## YMg3N3 (space group P63/mmc, hexagonal)
r2SCAN results
V/N: 13.1 Å³ per atom

## La2SnGe2 (space group P4/mbm, tetragonal)
PBEsol results
V/N: 25.5 Å³ per atom

## Li2InAlTe4 (space group I-4, tetragonal)
HSEsol results
V/N: 30.6 Å³ per atom

## KNaCrO4 (space group P-1, triclinic), no spin
r2SCAN results
V/N: 16.5 Å³ per atom

## Sr4NiPd (space group Pmc21, orthorhombic)
PBEsol results
V/N: 34.5 Å³ per atom

## K3Au4Zn5 (space group Cm)
r2SCAN+rVV10 results
V/N: 25.5 Å³ per atom

## Sn3O(PO4)F (space group P3)
r2SCAN results
V/N: 16.9 Å³ per atom

## RuPtIn2Sn2 (space group R-3m, rhombohedral)
r2SCAN results
V/N: 21.6 Å³ per atom

## Li2YScO4 (space group Pmc21)
r2SCAN results
V/N: 11.3 Å³ per atom

## rock-salt CaSe (space group Fm-3m), +1.5% uniaxial strain along [001]
MACE-MPA-0+D3(BJ) (machine-learned potential) results
V/N: 25.8 Å³ per atom

## LaZn (space group Pm-3m, cubic), -0.5% biaxial strain in the (110) plane
PBEsol results
V/N: 24.9 Å³ per atom
experiment: unstrained LaZn (Pm-3m): volume 26.37 Å³/atom (diffraction)

## zinc-blende ZnS, +0.75% uniaxial strain along [111]
PBE results
V/N: 20.3 Å³ per atom
experiment: unstrained ZnS (F-43m): volume 19.09 Å³/atom (diffraction)

## AcIn (space group Pm-3m), no spin
r2SCAN+rVV10 results
V/N: 34.1 Å³ per atom

## GdCu5In (space group Pnma, orthorhombic)
r2SCAN results
V/N: 15.3 Å³ per atom

## AlGaN2 (space group I-42d)
LDA results
V/N: 10.9 Å³ per atom

## GeSiO4 (space group Pc, monoclinic)
PBEsol results
V/N: 15.3 Å³ per atom